DFT-PBEsol predicts that B1 zinc(II) oxide has an atomic volume of 10 Å^3/atom. In the lab, ZnO (P63mc) shows a volume of 11.90 Å³/atom (298 K, diffraction).